compound & symmetry & system & method & remark & result & lab value \\
\hline
Ga₂Mg₂La & P4/mmm, no. 123 & - & r²SCAN & - & unscreened Drude plasma energy 5.17 eV; minimum unscreened plasma energy over polarizations 4.78 eV; lowest plasmon excitation energy 12.20 eV; plasmonic quality factor −ε_1/ε_2 at 633 nm 0.64; solar absorptivity of the opaque material 37 %; visible light transmission (VLT) through a 10 nm film 31 % & - \\
TaAs & I41md & at 300 K & r²SCAN & - & third-order anharmonic force in classically sampled thermal configurations as a percent of the harmonic force 12; four-phonon share of heat-carrying phonon scattering in per cent 2; percent of lattice heat conduction due to interband phonon tunneling 0.00 & - \\
Ni₆Lu₃Si₂ & Im-3m, no. 229 & - & r²SCAN & - & interstitial electron count per f.u. 0.15 & - \\
URa₂S₄ & Pbam, no. 55 & - & r2SCAN+rVV10 & - & mean Bader effective charge Q_B of Ra 1.51 e; mean Bader effective charge Q_B of U 2.15 e; mean Bader effective charge Q_B of S -1.29 e & - \\
Nd₂O₃ & P-3m1, no. 164 & - & GGA-PBEsol & doubtful: the gap is so narrow that the bands may be crossed or inverted & theoretical energy gap 0.09 eV & band gap 4.8 eV \\
LuNpO4 & P4/mmm & - & r2SCAN+U & - & magnetic moment 0.33 Bohr magnetons per atom & - \\
Sn₂ZnCdCu₄S₈ & P-42m, no. 111 & - & AMSET without the carriers' screening of phonons (r2SCAN's bands fitted to HSE06's, with spin-orbit coupling) & - & relative contribution of polar optical phonons to hole scattering in the pure crystal at 600 K 92 %; AMSET peak σS² along the most favorable axis divided by σS² along the least favorable axis at equal p-type doping and 600 K 1.7; p-type PF_max (AMSET, best axis, 600 K) 31.6 μW/(cm K²); AMSET electrical conductivity at 600 K for a hole concentration of 10¹⁹ cm⁻³ 28 S/cm; hole mobility at p = 10¹⁹ cm⁻³ and 600 K (AMSET) 17 cm2/V·s & - \\
VHSe₂ & R3m, no. 160 & - & r²SCAN & - & r2SCAN E_g w/o SOC 0.98 eV & - \\
BiSnZr₆ & Amm2, no. 38 & - & r²SCAN & - & closest Zr–Zr contact distance 2.97 Å; Zr–Sn nearest-neighbor distance 3.03 Å; Zr–Bi nearest-neighbor distance 3.04 Å & - \\
tri-alpha-PbO2-type Ta₂ZnO₆ & - & Ta vacancy, 4c lattice site at (0, 0.78, 0.25) in reduced coordinates & r2SCAN with HSE06 band edges & - & zero-phonon line (ZPL) for electron capture at q = -1 2.81 eV; structural relaxation energy after a defect of charge -1 captures an electron 1.57 eV; ⟨ħω⟩ (e⁻ capture, initial q = -1) 82 meV; classical electron capture barrier for charge state -1 0.25 eV; vertical emission energy for radiative electron capture by the -1 state 1.24 eV; emission linewidth at room temperature for electron capture by the -1 charge state 0.88 eV & - \\
LaK₃Ge₂O₇ & P6₃/mmc, no. 194 & - & r²SCAN & - & Ge 4s PDOS per atom integrated over occupied states 0.5; DOS-weighted average of E − E_VBM over occupied Ge 4s states -6.34 eV; Ge 4p PDOS per atom integrated over occupied states 1.0; DOS-weighted average of E − E_VBM over occupied Ge 4p states -3.21 eV; O 2p PDOS per atom integrated over occupied states 5.0; DOS-weighted average of E − E_VBM over occupied O 2p states -1.49 eV & - \\
Cu₃BaO₄ & Cmmm, no. 65 & (010) in-plane biaxial strain of +1% & r²SCAN & - & unit cell dimension a 5.564 Å; unit-cell edge length b 10.92 Å; lattice constant c 3.993 Å; mass density 5.366 g/cc; average distance from each atom to its closest neighbor 2.035 Å; shortest bond length from Ba to its first coordination sphere 2.828 Å & Cu3BaO4 (Cmmm): a = 5.5, b = 10.98 Å (X-ray diffraction, on the paper's own axes) \\